Computed values

Q: What does DFT-HSE06 give for Rh3InSnS2 [#166]?
A: The calculated bandgap is 0.00 eV.

Task: estimate the r2SCAN+rVV10 result for C11H20PPd [P-1].
Answer: Pd 4d orbital occupancy per atom 9.2, barycentre of the filled part of the Pd 4d band referenced to the valence band edge Ev -1.65 eV, C 2p orbital occupancy per atom 3.3, barycentre of the filled part of the C 2p band referenced to the valence band edge Ev -5.74 eV, P 3p orbital occupancy per atom 2.9 and barycentre of the filled part of the P 3p band referenced to the valence band edge Ev -4.90 eV

Task: estimate the DFT-r2SCAN result for Sr2Ca2Pt3 [#166].
Answer: R at λ = 450 nm 54 %, R at λ = 550 nm 53 %, R at λ = 633 nm 49 % and R at λ = 650 nm 49 %

Q: What does DFT-r2SCAN give for Ir2PdAl8 [#71]?
A: The calculated bandgap is 0.00 eV.

Q: What does DFT-r2SCAN give for VFe3 [#221] (remark: doubtful)?
A: The V/N is 12.0 Å³/atom.

Q: What does r2SCAN+rVV10 give for MoO3(100) on Zn3Mo2O9(001)?
A: The interfacial work of separation is 0.33 J/m2, the shortest interatomic distance across the interface is 2.53 Å and the dipole potential step across the interface is 0.31 eV.

Task: estimate the DFT-r2SCAN result for Sc3Co2Al [#123].
Answer: density of states at the Fermi level 0.37 per eV per atom

Q: What does r2SCAN+rVV10 give for InSb(110) on GaP(110)?
A: The interfacial work of separation is 0.87 J/m2, the shortest interatomic distance across the interface is 2.51 Å and the dipole potential step across the interface is -0.62 eV.

Q: What does r2SCAN+rVV10 give for MnPS4 [C2/m]?
A: The 44 component of the elastic stiffness tensor in Voigt notation is 76.3 GPa, the 55 component of the elastic stiffness tensor in Voigt notation is 42.4 GPa, the 66 component of the elastic stiffness tensor in Voigt notation is 22.8 GPa, the 15 component of the elastic stiffness tensor in Voigt notation is -15.6 GPa, the 25 component of the elastic stiffness tensor in Voigt notation is -6.4 GPa and the 35 component of the elastic stiffness tensor in Voigt notation is -59.7 GPa.

Q: What does DFT-r2SCAN give for RhSbP [P21/c] (at 600 K)?
A: The third-order force as a percentage of the second-order force for classical thermal displacements is 19, the 4ph percentage of the scattering rate of heat-carrying modes is 5 and the coherence contribution to lattice thermal conductivity in percent is 1.

Q: What does r2SCAN+rVV10 give for the (101) surface of Mg2SnSiAs4 [I-4] (ending in Mg over As and Sn and, on the other side, ending in As over Mg)?
A: The average surface energy is 1.03 J/m2 and the mean direction-averaged surface stress (tensile positive) is 1.8 N/m.

Task: estimate the DFT-PBEsol result for D03 Fe3Ge (biaxially strained by -1% in the (110) plane).
Answer: magnetic moment per atom 1.27 μB/atom
In experiments on unstrained Fe3Ge (Fm-3m), the saturation moment per atom is 1.323 μB (saturation magnetisation).

Task: estimate the DFT-r2SCAN result for ZrSiAs2 [#6].
Answer: DOS-weighted average of E − EF over occupied As 4p states -3.67 eV

Q: What does r2SCAN with HSE06 band edges give for the Ba vacancy in Ba2BN2F [#62] (4c position, (x, y, z) = (0.18, 0.25, 0.51), growth chemical potentials minimizing the defect's E_form)?
A: The E_form at the VBM (q = +1) is 5.15 eV, the E_form at the VBM (q = -1) is 5.58 eV and the E_form at the VBM (q = -2) is 6.71 eV.

Q: What does r2SCAN+rVV10 give for V3B2(100) on CdZnTe2(100) [zincblende (110)] (remark: this method failed a lab check: work of separation)?
A: The interfacial work of separation is 1.91 J/m2.

Q: What does r2SCAN+rVV10 give for ScGe(001) on MgO(100)?
A: The shortest interatomic distance across the interface is 2.19 Å and the dipole potential step across the interface is 1.65 eV.